First-principles data

When MoCoZn2 (P4mm) is calculated with r²SCAN, the total magnetic moment per atom is 0.00 μB/atom. We ran r²SCAN on V2Ni5Ir2 (P-1, no. 2) and found that its imaginary part of the interband dielectric function at 3 eV is 22 and its imaginary part of the interband dielectric function at 5 eV is 6.9. We ran r2SCAN+rVV10 on KCeInSe3 (P21/m, no. 11) and found that its 5d-projected local density of states at the Fermi level per eV per cerium atom is 0.025, its 4f-projected local density of states at the Fermi level per eV per cerium atom is 4.40, its 5s-projected local density of states at the Fermi level per eV per indium atom is 0.095, its 5p-projected local density of states at the Fermi level per eV per indium atom is 0.067 and its 4p-projected local density of states at the Fermi level per eV per selenium atom is 0.038. When HZO (HfZrO4) (P-4m2, no. 115) is calculated with r²SCAN, the calculated derivative of the smallest direct gap with respect to ln V is -1.15 eV and the modulus of hydrostatic compression is 188 GPa. We ran HSE on a substitutional La impurity at the Ba site in Ba3W2O9 (R-3c, no. 167) and found that its charge-state transition level (1+/1-) referenced to the VBM is 3.94 eV and its charge-state transition level (1+/1-) under the CBM is 1.07 eV. We ran BLYP on hexagonal zirconium monoxide (P-62m, no. 189) (+1.5% (0001) biaxial strain) and found that its volume per atom is 13.8 Å³ per atom. In the lab, unstrained ZrO (Fm-3m) shows a volume of 12.33 Å³/atom (diffraction). We ran r²SCAN on Sc6Zr2Ag (P-62m, no. 189) and found that its nearest-neighbour bond length d(Sc–Ag) is 2.88 Å and its nearest-neighbour bond length d(Sc–Zr) is 3.12 Å. When HfZrCO (R3m, no. 160) is calculated with r²SCAN, the volume per atom is 12.6 Å³ per atom. We ran r²SCAN on Pd5PtCu6 (Cmmm, no. 65) (remark: metallic, and in good metals electrons carry most of the heat) and found that its B/G ratio is 3.58, its longitudinal wave velocity is 4.62 km/s, its shear-wave speed cs is 2.08 km/s, its average speed of sound is 2.35 km/s, its Debye temperature is 295 K and its κL,min is 0.87 W m-1 K-1. We ran HSE on Ca6Cd2N (Fm-3m) (+0.5% biaxial strain in the (111) plane) and found that its volume per atom is 29.5 Å³ per atom. We ran r²SCAN on CaSc4Pd5 (P4/mmm, no. 123) and found that its nearest-neighbour bond length d(Sc–Pd) is 2.76 Å and its nearest-neighbour bond length d(Ca–Pd) is 3.15 Å. When Ca3BiO3Cl3 (Pnma, no. 62) is calculated with r²SCAN, the energy above the convex hull is 0.0 meV atom⁻¹, the cohesive energy (E_coh) is 4.70 eV per atom, the density is 4.03 g/cm^3 and the energy of formation including the spin-orbit interaction is -2.568 eV per atom. We ran r2SCAN with HSE06 band edges on a substitutional C impurity at the O site in zircon-type calcium chromate (remark: further charges may be stable) and found that its N_unpaired (q = +4) is 0.00, its N_unpaired (q = +2) is 0.00 and its N_unpaired (q = +1) is 1. When AgFeF4 (Cmcm) is calculated with r2SCAN+U and HSE06, the low-frequency dielectric constant is 8.8. When SbAsO4 (Pnma) is calculated with r²SCAN, the total magnetic moment per atom is 0.00 μB/atom. When a Ge vacancy defect in Ag2HgGeTe2S2 (C2, no. 5) (at the chemical potential limit most favorable to the defect) is calculated with r2SCAN+rVV10 with HSE06 band edges, the formation energy at the VBM for charge state +2 is 0.90 eV, the formation energy at the VBM for charge state +1 is 1.60 eV, the formation energy at the VBM for charge state 0 is 1.65 eV, the formation energy at the VBM for charge state -1 is 2.47 eV, the formation energy at the VBM for charge state -2 is 3.39 eV and the formation energy at the VBM for charge state -3 is 4.62 eV. When Ba3Zr2S7 (P21/m, no. 11) is calculated with r2SCAN+rVV10, the density is 4.30 g/cm^3, the signed distance to the hull of all other phases (positive above) is 11 meV atom⁻¹ and the cohesive energy (E_coh) is 5.55 eV per atom. When P6/mmm TaB2(0001) on P21/c LaTaO4(100) is calculated with r2SCAN+rVV10 (remark: this method failed a lab check: work of separation), the work per unit area to separate the interface into two free surfaces is 1.62 J/m2. When the (110) surface of vacancy-ordered double perovskite Rb2ZrCl6 (Fm-3m) (ending in half a plane of Cl over Rb2ZrCl2) is calculated with r2SCAN+rVV10, the change in distance of the outermost Cl atoms from the slab midplane on relaxation is -0.04 Å. We ran r2SCAN+rVV10 on BaPtAs2 (Cm, no. 8) and found that its R(450 nm) is 42 %, its R(550 nm) is 42 %, its R(633 nm) is 44 % and its R(650 nm) is 45 %. When CaYIrPd (F-43m) is calculated with r²SCAN, the DOS(EF) (with SOC) is 0.13 per eV per atom. We ran r2SCAN+rVV10 on the (100) surface of Bi (Im-3m) (ending in Bi over Bi) and found that its change in distance of the outermost Bi atoms from the slab midplane on relaxation is -0.07 Å. We ran DFT-LDA on Ta4ZrNbW2Co4 (Amm2, no. 38) and found that its density of states N(E) averaged over approximately EF ± 0.4 eV is 0.965 states/eV per atom. We ran HSE on AlB2P2Sb (P3m1, no. 156) (remark: without LO-TO splitting) and found that its top zone-centre optical mode is 723 cm⁻¹.